DFT results

Crystal & Symmetry & Method & Result & experiment \\
\hline
Pb$_2$(CN$_2$)Br$_2$ & C2/m & r2SCAN+rVV10 shifted to the HSE06 gap & n (λ = 589 nm, E at 18° to c) 2.23; n (E ∥ b, λ = 589 nm) 2.29; refractive index n at 11° from [100] (λ = 589 nm) 2.78 & - \\
PbY$_2$O$_5$ & Pbam & r2SCAN shifted to the HSE06 gap & refractive index for 589 nm light polarised parallel to the a-axis 2.20; n (E ∥ b, λ = 589 nm) 2.33; RI at 589 nm (along c) 2.28 & - \\
C$_4$H$_{14}$F$_4$N$_2$O$_2$V & P$\bar{1}$ & r2SCAN+rVV10 shifted to the HSE06 gap & n (λ = 589 nm, E at 25° to b) 1.55; n (λ = 589 nm, E at 42° to c) 1.56; refractive index n at 15° from [100] (λ = 589 nm) 1.65 & - \\
Zn$_2$Si$_2$AsP$_3$ & C2 & r2SCAN shifted to the HSE06 gap & n (λ = 589 nm, E at 14° to c) 3.37; n (E ∥ b, λ = 589 nm) 3.37; refractive index n at 13° from [100] (λ = 589 nm) 3.40 & - \\
Hg2BeTe3 & Cmc21 & r2SCAN+rVV10 shifted to the HSE06 gap & refractive index for 589 nm light polarised parallel to the a-axis 3.70; n (E ∥ b, λ = 589 nm) 3.71; RI at 589 nm (along c) 3.54 & - \\
calcite-type FeBO$_3$ & - & r2SCAN+U shifted to the HSE06 gap & ordinary index n$_o$ at 589 nm (E ⊥ c) 2.15; RI at 589 nm (along c) 2.08 & refractive index = 2.101 (single crystal, at 1150 nm, in the basal plane, spectroscopic ellipsometry), refractive index = 2.022 (single crystal, at 1150 nm, along c, spectroscopic ellipsometry) \\
K$_2$IrH$_2$F$_8$ & P2$_1$/c & r2SCAN shifted to the HSE06 gap & n (E ∥ b, λ = 589 nm) 1.47; n (λ = 589 nm, E at 4° to c) 1.50; refractive index at 589 nm for light polarized almost perpendicular to the bc plane 1.54 & - \\
ordered WSe$_{1.5}$S$_{0.5}$ & P$\bar{6}$m2 & r2SCAN+rVV10 shifted to the HSE06 gap & ordinary index n$_o$ at 589 nm (E ⊥ c) 4.72; RI at 589 nm (along c) 3.22 & - \\
Ba2P7I & P21/m & r2SCAN+rVV10 shifted to the HSE06 gap & n (λ = 589 nm, E at 20° to c) 2.90; refractive index n at 26° from [100] (λ = 589 nm) 2.92; n (E ∥ b, λ = 589 nm) 2.94 & - \\
TiCl$_3$ & C2/c & r2SCAN+U+rVV10 shifted to the HSE06 gap & n (λ = 589 nm, E at 24° to c) 1.92; n (E ∥ b, λ = 589 nm) 1.98; refractive index n at 25° from [100] (λ = 589 nm) 2.11 & TiCl3 (P63/mcm): refractive index = 1.85 (at 700 nm, optical interference during film growth) \\
RbVWO6 & P312, trigonal & r2SCAN shifted to the HSE06 gap & ordinary index n$_o$ at 589 nm (E ⊥ c) 2.28; RI at 589 nm (along c) 2.04 & - \\
MnCrTi(PO$_4$)$_3$ & R3c & r2SCAN+U shifted to the HSE06 gap & ordinary index n$_o$ at 589 nm (E ⊥ c) 1.81; RI at 589 nm (along c) 1.85 & - \\